Calculated properties

cubic zirconium dihydride by DFT (r2SCAN) → volume 9.2 Å³/atom; vs expt.: ZrH2 (I4/mmm): volume = 9.25 Å³/atom (diffraction)
rock-salt ZrN (Fm-3m), +1.5% uniaxial strain along [110] by DFT (r2SCAN) → calculated VBM–CBM gap 0.00 eV; vs expt.: unstrained ZrN (Fm-3m): band gap = 0 eV (a metal, no gap)
chalcopyrite copper aluminum ditelluride by hybrid DFT (HSE06) → volume 27.7 Å³/atom
Y₂MgFeO₆ (P2₁/c) by DFT (PBE) → largest atom-resolved magnetic moment 1.61 μB, J_s 0.21 T, magnitude of the spin polarization at the Fermi level 100 %, magnetic energy difference ΔE = E_other − E_FM (lowest-energy other order) 5 meV per magnetic atom
lithium manganese silicate (Pm) by r2SCAN+U → calculated minimum direct band gap 3.67 eV
NaEr₂Hg₆ (P6/mmm) by DFT (PBEsol) → mean linear thermal expansion coefficient at 300 K (full QHA, PBEsol) 35.0 ppm/°C, degree of compensation of positive thermal expansion by NTE modes at T = 300 K, calculated with PBEsol 0.0 %
RbLiBa₂SCl₄ (I4/mcm) by DFT (r2SCAN) → magnetization M 0.00 μB/atom
In₅GaSe₆ (Cm) by r2SCAN+D3(BJ) → lattice parameter a 16.94 Å, unit cell dimension b 3.971 Å, length of lattice vector c 12.41 Å, ρ_calc 5.388 g/cm³, mean nearest-neighbour (NN) spacing 2.593 Å, ∠(a, c) of the conventional cell 124.4 degrees
Na₂ZnI₄ (I4̄2m) by r2SCAN+rVV10 → heat of formation -1.05 eV/atom
magnesium molybdate (P4̄3m) by DFT (r2SCAN) → volume 13.4 Å³/atom; vs expt.: MgMoO4 (C2/m): volume = 13.23 Å³/atom (293 K, diffraction)
Na2Cd4S5 (P3m1) by r2SCANh → heat of formation -0.94 eV/atom
Al3BN2P2 (P-4m2), +2.4% uniaxial strain along [001] by DFT (LDA) → strain energy per atom 3.285 meV/atom, uniaxial stress σ (positive in tension) 3.533 GPa
hafnium tungstate (P2/c) by r2SCANh → volume 12.5 Å³/atom
LuTa₇Rh₂(001) surface (P4/mmm), another termination by DFT (r2SCAN) → γ_surf 1.90 J/m2
NbV2 (Fd-3m) by PBEsol, at 300 K with vibrations → V(300 K) from PBEsol including phonons 14.83 Å³/atom
Ni₂GeSi (Pmn2₁), -1.2% strain applied along the [100] axis by SevenNet-0 (machine-learned potential) → strain energy per atom 0.140 meV/atom, uniaxial stress σ (positive in tension) -0.267 GPa